{"compound": "tetragonal Th2CoC2 (thorium cobalt carbide)", "space_group": "I4/mmm, #139", "method": "r2SCAN", "bulk elastic modulus [GPa]": 137}
{"compound": "triclinic NaAg2RhCl8 (sodium silver rhodium chloride)", "space_group": "P-1, #2", "method": "HSE06", "largest absolute integrated magnetization in any Ag atomic sphere [μB]": 0.40, "largest absolute integrated magnetization in any Cl atomic sphere [μB]": 0.15}
{"compound": "tetragonal La2Bi intermetallic", "space_group": "I4/mmm, #139", "method": "r2SCAN", "Curie–Weiss temperature [K]": 195}
{"compound": "GaP0.109As0.891", "space_group": "F-43m, #216", "system": "random solid solution", "method": "r2SCAN", "alloy mixing energy E_mix [meV atom⁻¹]": 2.3, "solid-solution interaction parameter W [eV per shared site]": 0.048, "mass per unit volume [g/cm³]": 5.17, "relative excess volume V^E/V_Vegard [%]": 0.0}
{"compound": "amorphous Ge19Te43S38", "method": "r2SCAN+rVV10", "remark": "a learned potential made the glass; the alloy has partly unmixed; its conductivities tend to be high", "Cahill-Watson-Pohl minimum thermal conductivity at T = 300 K [W/(m·K)]": 0.28, "high-temperature k_min from the Cahill model [W/(m·K)]": 0.28, "longitudinal acoustic velocity [km s⁻¹]": 2.41, "S-wave velocity [km s⁻¹]": 1.32}
{"compound": "Na2HgF6", "space_group": "Pnnm", "method": "HSE06", "largest absolute integrated magnetization in any Hg atomic sphere [μB]": 0.60, "largest absolute integrated magnetization in any F atomic sphere [μB]": 0.24}
{"compound": "monoclinic C7H10O5", "space_group": "P2_1, #4", "system": "at a pressure of 2 GPa", "method": "r2SCAN+D3(BJ)", "remark": "doubtful: two programs disagree under rVV10", "cell length b [Å]": 7.458, "ΔV/V [%]": -10.17}
{"compound": "monoclinic LiH2N", "space_group": "Cm, #8", "experiment": "LiH2N (I-4): volume 8.15 Å³/atom (diffraction)", "method": "PBEsol", "average volume per atom [Å3/atom]": 7.5}
{"compound": "MgPd9In2", "space_group": "P4/mmm", "method": "r2SCAN", "ρλ product along the least favorable axis [×10⁻¹⁶ Ω m²]": 11.5}
{"compound": "monoclinic Cu2AsPO7", "space_group": "Cm, #8", "method": "r2SCAN+U", "shortest P–O bond length [Å]": 1.51, "shortest As–O bond length [Å]": 1.67, "shortest Cu–O bond length [Å]": 1.92}
{"compound": "amorphous Zr51Al30Y19 oxide", "method": "r2SCAN+rVV10", "remark": "a learned potential made the glass; this method failed its lab check; its conductivities tend to be low", "thermal conductivity at 100 K from Allen-Feldman theory [W/(m·K)]": 0.466, "thermal conductivity at 150 K from Allen-Feldman theory [W/(m·K)]": 0.674, "thermal conductivity at 200 K from Allen-Feldman theory [W/(m·K)]": 0.826, "thermal conductivity at 250 K from Allen-Feldman theory [W/(m·K)]": 0.935, "thermal conductivity at 400 K from Allen-Feldman theory [W/(m·K)]": 1.11, "thermal conductivity at 500 K from Allen-Feldman theory [W/(m·K)]": 1.16}
{"compound": "tetragonal Ni2Pd4Te (nickel palladium telluride)", "space_group": "P4/mmm, #123", "system": "u: 8.5, double counting: fixed, bands: pbesol, kelvin: 600", "method": "PBEsol+DMFT at 600 K with U = 8.5 eV and a fixed double counting", "magnetic-ion character at the poorer band edge in DMFT, set to 0 if gapless or if a wide band determines the gap [%]": 0.00}
{"compound": "langasite-type Ca3Al3NbSi2O14", "system": "Ti_{Al}", "method": "r2SCAN with HSE06 band edges", "ε(+1/0) − E_v [eV]": 4.45, "E_c − ε(+1/0) [eV]": 1.14, "ε(0/-1) − E_v [eV]": 4.87}
{"compound": "tetragonal NaI3O8", "space_group": "P-4, #81", "method": "r2SCAN", "E_form [eV atom⁻¹]": -0.54}
{"compound": "Ti6MoAl", "space_group": "R-3m", "method": "r2SCAN", "mean Ti Bader volume [Å³]": 13.9, "mean Mo Bader volume [Å³]": 27.7, "mean Al Bader volume [Å³]": 23.9}
{"compound": "tetragonal Mn8B3C", "space_group": "P422, #89", "method": "PBEsol+SOC", "calculated E_g [eV]": 0.00}